DFT results

| Formula | Space group | experiment | Functional | Heat capacity at 50 K and constant volume [J/(mol K)] | Heat capacity at 100 K and constant volume [J/(mol K)] | Heat capacity at 200 K and constant volume [J/(mol K)] | Heat capacity at 298 K and constant volume [J/(mol K)] | Heat capacity at 600 K and constant volume [J/(mol K)] | Heat capacity at 1000 K and constant volume [J/(mol K)] |
|---|---|---|---|---|---|---|---|---|---|
| CaGeO3 | I41/a | - | DFT (r2SCAN) | 9.5 | 34.5 | 73.0 | 93.0 | 114.5 | 121.0 |
| ZnZr2 | I4/mmm, #139 | - | DFT (r2SCAN) | 27.0 | 54.0 | 68.7 | 72.0 | 74.1 | 74.7 |
| SrBaS2 | R-3m, #166 | - | r²SCAN+rVV10 | 33.6 | 68.8 | 90.0 | 95.2 | 98.4 | 99.2 |
| MoTiCu6Se8 | P-42m, #111 | - | DFT (r2SCAN) | 125 | 256 | 349 | 374 | 392 | 397 |
| GaSiAsSe | P3m1, #156 | - | r²SCAN+rVV10 | 26.4 | 54.0 | 80.8 | 90.0 | 97.2 | 98.8 |
| Ti2NiMgO6 | R3, #146 | - | r²SCAN+U | 12 | 56 | 139 | 184 | 229 | 242 |
| Zn2Sr2Sb2O | P63/mmc, #194 | - | DFT (r2SCAN) | 65.8 | 121.1 | 155.4 | 165.2 | 172.2 | 173.6 |
| Pd3Nb2Se8 | Pbam, #55 | - | DFT (r2SCAN) | 92 | 203 | 283 | 304 | 318 | 322 |
| HgBa2S3 | Pnma, #62 | - | r²SCAN+rVV10 | 62.4 | 106.2 | 135.0 | 142.8 | 147.6 | 148.8 |
| Rh2AgF12 | P-1, #2 | - | r²SCAN+rVV10 | 80 | 159 | 256 | 304 | 352 | 366 |
| SnPdF6 | R-3, #148 | - | DFT (r2SCAN) | 39.2 | 88.8 | 143.2 | 168.0 | 190.4 | 196.0 |
| Li2O | P42/mnm, #136 | Li2O (Fm-3m): heat capacity = 54.09 J/(mol K) (298.15 K, evaluated compilation) | DFT (r2SCAN) | 2.7 | 13.2 | 37.5 | 52.2 | 67.8 | 72.3 |
| Sr2CuO2Br2 | I4/mmm | - | r²SCAN+rVV10 | 48.3 | 101.5 | 143.5 | 158.2 | 170.1 | 172.9 |
| AlInBa2Se5 | Cmc21, #36 | - | r²SCAN+rVV10 | 97.2 | 163.8 | 203.4 | 214.2 | 221.4 | 223.2 |
| Zr4SrN6 | Cmcm, #63 | - | DFT (r2SCAN) | 29 | 85 | 168 | 212 | 255 | 267 |
| Al2InN3 | Cc, #9 | - | DFT (r2SCAN) | 9.6 | 29.4 | 69.6 | 99.0 | 133.2 | 143.4 |